First-principles data

* orthorhombic aluminum orthovanadate (AlVO4) (Cmcm, no. 63): harmonic phonons in HSE06 (as a correction to r²SCAN's) vibrational entropy at 298 K by HSE06 82.8 J/(mol K), harmonic heat capacity at 298 K by HSE06 100.8 J/(mol K), ratio of the lowest phonon gap's upper edge to its lower (1 if there is no gap) by HSE06 1.06, highest phonon at Γ without the LO shift by HSE06 1025 cm⁻¹, most imaginary phonon (negative, or 0 if there is none) by HSE06 0 cm⁻¹, lowest optical phonon at Γ (negative if imaginary) by HSE06 190 cm⁻¹
* orthorhombic molybdenum dioxide (MoO2) (Pnma, no. 62): harmonic phonons in HSE06 (as a correction to r²SCAN's) vibrational entropy at 298 K by HSE06 42.3 J/(mol K), harmonic heat capacity at 298 K by HSE06 51.9 J/(mol K), ratio of the lowest phonon gap's upper edge to its lower (1 if there is no gap) by HSE06 1.05, highest phonon at Γ without the LO shift by HSE06 839 cm⁻¹, most imaginary phonon (negative, or 0 if there is none) by HSE06 0 cm⁻¹, lowest optical phonon at Γ (negative if imaginary) by HSE06 136 cm⁻¹; vs observed: MoO2 (P21/c): standard entropy 46.3 J/(mol K) (298 K), heat capacity 56 J/(mol K) (298 K); MoO2 (monoclinic, P21/c): highest zone-centre phonon 740 cm⁻¹ (film, Raman spectroscopy)
* rhombohedral B2 O6 Sn1 Zn1 (R-3, no. 148): harmonic phonons in HSE06 (as a correction to r²SCAN's) vibrational entropy at 298 K by HSE06 144 J/(mol K), harmonic heat capacity at 298 K by HSE06 155 J/(mol K), ratio of the lowest phonon gap's upper edge to its lower (1 if there is no gap) by HSE06 1.3, highest phonon at Γ without the LO shift by HSE06 1262 cm⁻¹, most imaginary phonon (negative, or 0 if there is none) by HSE06 0 cm⁻¹, lowest optical phonon at Γ (negative if imaginary) by HSE06 163 cm⁻¹
* rhombohedral B2 Mg1 O6 Zr1 (R-3, no. 148): harmonic phonons in HSE06 (as a correction to r²SCAN's) vibrational entropy at 298 K by HSE06 136 J/(mol K), harmonic heat capacity at 298 K by HSE06 155 J/(mol K), ratio of the lowest phonon gap's upper edge to its lower (1 if there is no gap) by HSE06 1.26, highest phonon at Γ without the LO shift by HSE06 1258 cm⁻¹, most imaginary phonon (negative, or 0 if there is none) by HSE06 0 cm⁻¹, lowest optical phonon at Γ (negative if imaginary) by HSE06 181 cm⁻¹
* Ba6ThO8 (Fm-3m): harmonic phonons in HSE06 (as a correction to r²SCAN's) vibrational entropy at 298 K by HSE06 506 J/(mol K), harmonic heat capacity at 298 K by HSE06 342 J/(mol K), ratio of the lowest phonon gap's upper edge to its lower (1 if there is no gap) by HSE06 1.18, highest phonon at Γ without the LO shift by HSE06 540 cm⁻¹, most imaginary phonon (negative, or 0 if there is none) by HSE06 0 cm⁻¹, lowest optical phonon at Γ (negative if imaginary) by HSE06 24 cm⁻¹
* Mg2CdZnS4 (I-42m): harmonic phonons in HSE06 (as a correction to r²SCAN's) vibrational entropy at 298 K by HSE06 231.2 J/(mol K), harmonic heat capacity at 298 K by HSE06 178.4 J/(mol K), ratio of the lowest phonon gap's upper edge to its lower (1 if there is no gap) by HSE06 1.06, highest phonon at Γ without the LO shift by HSE06 343 cm⁻¹, most imaginary phonon (negative, or 0 if there is none) by HSE06 0 cm⁻¹, lowest optical phonon at Γ (negative if imaginary) by HSE06 81 cm⁻¹
* InGaO3 II: harmonic phonons in HSE06 (as a correction to r²SCAN's) vibrational entropy at 298 K by HSE06 92.5 J/(mol K), harmonic heat capacity at 298 K by HSE06 95.0 J/(mol K), ratio of the lowest phonon gap's upper edge to its lower (1 if there is no gap) by HSE06 1, highest phonon at Γ without the LO shift by HSE06 679 cm⁻¹, most imaginary phonon (negative, or 0 if there is none) by HSE06 0 cm⁻¹, lowest optical phonon at Γ (negative if imaginary) by HSE06 87 cm⁻¹
* wurtz-stannite Ag2CdGeS4: harmonic phonons in HSE06 (as a correction to r²SCAN's) vibrational entropy at 298 K by HSE06 291.2 J/(mol K), harmonic heat capacity at 298 K by HSE06 183.2 J/(mol K), ratio of the lowest phonon gap's upper edge to its lower (1 if there is no gap) by HSE06 1.18, highest phonon at Γ without the LO shift by HSE06 394 cm⁻¹, most imaginary phonon (negative, or 0 if there is none) by HSE06 0 cm⁻¹, lowest optical phonon at Γ (negative if imaginary) by HSE06 34 cm⁻¹
* trigonal Ca4 Nb2 O9 (P-3c1, no. 165): harmonic phonons in HSE06 (as a correction to r²SCAN's) vibrational entropy at 298 K by HSE06 286 J/(mol K), harmonic heat capacity at 298 K by HSE06 291 J/(mol K), ratio of the lowest phonon gap's upper edge to its lower (1 if there is no gap) by HSE06 1, highest phonon at Γ without the LO shift by HSE06 781 cm⁻¹, most imaginary phonon (negative, or 0 if there is none) by HSE06 0 cm⁻¹, lowest optical phonon at Γ (negative if imaginary) by HSE06 76 cm⁻¹
* monoclinic K1 Mn1 Nd1 O6 W1 (P2_1, no. 4): harmonic phonons in HSE06 (as a correction to r²SCAN's, with PBEsol+U's Born charges) vibrational entropy at 298 K by HSE06 223 J/(mol K), harmonic heat capacity at 298 K by HSE06 199 J/(mol K), ratio of the lowest phonon gap's upper edge to its lower (1 if there is no gap) by HSE06 1.03, highest phonon at Γ without the LO shift by HSE06 851 cm⁻¹, most imaginary phonon (negative, or 0 if there is none) by HSE06 0 cm⁻¹, lowest optical phonon at Γ (negative if imaginary) by HSE06 86 cm⁻¹
* Magnéli phase V5O9: HSE06, harmonic vibrational entropy at 298 K by HSE06 210 J/(mol K), ratio of the lowest phonon gap's upper edge to its lower (1 if there is no gap) by HSE06 1, highest phonon at Γ without the LO shift by HSE06 863 cm⁻¹, most imaginary phonon (negative, or 0 if there is none) by HSE06 0 cm⁻¹, lowest optical phonon at Γ (negative if imaginary) by HSE06 153 cm⁻¹, mean phonon frequency by HSE06 409 cm⁻¹; vs observed: standard entropy 258.74 J/(mol K) (298 K)
* Ca6ZrO8 (Fm-3m): harmonic phonons in HSE06 (as a correction to r²SCAN's) vibrational entropy at 298 K by HSE06 296 J/(mol K), harmonic heat capacity at 298 K by HSE06 308 J/(mol K), ratio of the lowest phonon gap's upper edge to its lower (1 if there is no gap) by HSE06 1.03, highest phonon at Γ without the LO shift by HSE06 619 cm⁻¹, most imaginary phonon (negative, or 0 if there is none) by HSE06 0 cm⁻¹, lowest optical phonon at Γ (negative if imaginary) by HSE06 118 cm⁻¹